compound, symmetry, case, method, mean atomic volume [Å3/atom], expt.
ScZrInN, P-3m1, -, r2SCAN meta-GGA, 17.4, -
TlF, Pbcm, -, HSE06 hybrid DFT, 25.3, volume 21.68 Å³/atom (diffraction)
BaTb2MgO5, "Immm, orthorhombic", -, r2SCAN meta-GGA, 13.9, -
Ti2W3Ni, "P4/mmm, tetragonal", -, r2SCAN meta-GGA, 15.1, -
CoTaO4, "I41md, tetragonal", -, r2SCAN meta-GGA, 10.2, -
Mg2SnGeP4, "I-4, tetragonal", -, DFT-LDA, 22.8, -
Cs2AgSbCl6 double perovskite, Fm-3m, +2.4% biaxial strain in the (111) plane, CHGNet 0.3.0 (machine-learned potential), 32.4, "unstrained Cs2AgSbCl6 (Fm-3m): volume 30.32 Å³/atom (213 K, diffraction)"
BaSn2Bi, "Cmcm, orthorhombic", -, r2SCAN meta-GGA, 33.9, -
K2BaPo2, "P-3m1, trigonal", -, r2SCAN meta-GGA, 46.7, -
ScTc3C, "Pm-3m, cubic", -, DFT (PBEsol), 13.7, -
AgAl, "Pmmn, orthorhombic", -, DFT (PBEsol), 16.1, AgAl (R-3m): volume 17.18 Å³/atom (diffraction)
CrCuB, "Cmcm, orthorhombic", -, r2SCAN meta-GGA, 9.7, -
LiRuIn2, "F-43m, cubic", -, r2SCAN meta-GGA, 17.2, LiRuIn2 (Fm-3m): volume 16.69 Å³/atom (diffraction)
LiYS2, R-3m, -, DFT-LDA, 19.0, -
PbGe2F10, P-1, -, r2SCAN meta-GGA, 12.9, -
Pb2YSbO6, "C2/c, monoclinic", -, DFT (PBE), 14.9, "volume 14.33 Å³/atom (300 K, diffraction)"